* wurtzite AlN [P63mc], at 1.5 GPa: r2SCAN meta-GGA calculated band gap 5.00 eV; vs observed: AlN (wurtzite, P63mc) at ambient pressure: band gap 6.2 eV (298 K)
* ZnBe2O3 [Cc]: r2SCANh calculated band gap 5.33 eV
* Ge3Te2I2 [R-3m]: HSE06 hybrid DFT calculated band gap 1.10 eV
* PbI2 (lead iodide) [#51]: HSE06 hybrid DFT calculated band gap 2.47 eV; vs observed: PbI2 (hexagonal, P-3m1): band gap 2.3 eV (300 K, direct)
* SrSc2S4 [#63]: HSE06 hybrid DFT calculated band gap 1.84 eV
* NiRuAl2 [P4/mmm]: DFT (PBEsol) calculated band gap 0.00 eV
* NaBiO2 [#141]: HSE06@PBE calculated band gap 1.62 eV
* Li2HPO4 (dilithium hydrogen phosphate) [#4]: HSE06 hybrid DFT calculated band gap 7.31 eV
* zinc-blende silicon carbide: GW (G0W0 from PBE) calculated band gap 2.24 eV; vs observed: band gap 2.2 eV (3C, bulk)
* ScAl3C3 [P63/mmc]: HSE06 hybrid DFT calculated band gap 0.74 eV
* ZrTiB2C [#160]: r2SCAN meta-GGA calculated band gap 0.00 eV
* Th2Si(P2O7)3 [#11]: r2SCAN meta-GGA calculated band gap 5.71 eV
* fluorite-type Al2Cu [#225], (110) surface plane, 12.3 Å slab: PBE+D3 calculated band gap 0.00 eV; vs observed: bulk Al2Cu (Al2Cu type, I4/mcm): band gap 0 eV (a metal, no gap)
* Cs3Tl3WO6 [#146]: HSE06 hybrid DFT calculated band gap 3.21 eV
* CsAgCl2 [#63]: HSE06 hybrid DFT calculated band gap 3.77 eV; vs observed: optical gap 4.38 eV (powder, indirect, microcrystals grown with NaCl additive (Na/Ag = 0.5), Tauc plot)
* Ge2N2O [#36], +2.4% isotropic strain within the (100) plane: PW91 calculated band gap 2.23 eV
* CaMg2As2 [P-3m1]: HSE06@PBE calculated band gap 1.94 eV
* α-germanium telluride [#160], -3% isotropic strain within the (0001) plane: HSE06 hybrid DFT (remark: doubtful: so small a gap may close between the k-points) calculated band gap 0.04 eV; vs observed: unstrained GeTe (R3m): optical gap 0.8 eV (crystalline, approximate absorption edge, probably Burstein-shifted above the true gap)
* RuAl (ruthenium aluminide) [#198]: DFT (PBE) calculated band gap 0.00 eV; vs observed: RuAl (Pm-3m): band gap 0 eV (metallic, no gap)
* TiTeSe [#10]: r2SCAN meta-GGA calculated band gap 0.00 eV
* BN [F-43m]: GW (G0W0 from PBE) calculated band gap 6.08 eV; vs observed: band gap 6.4 eV (cubic)
* KMnO4 [I41/a]: r2SCAN meta-GGA calculated band gap 2.12 eV
* ordered WS1.5Se0.5 [#6], freestanding sheet, 1-layer: HSE06@PBE calculated band gap 2.34 eV
* TaGe2 (tantalum digermanide) [#180]: LDA (VWN) calculated band gap 0.00 eV; vs observed: band gap 0 eV (C40, a metal, no gap)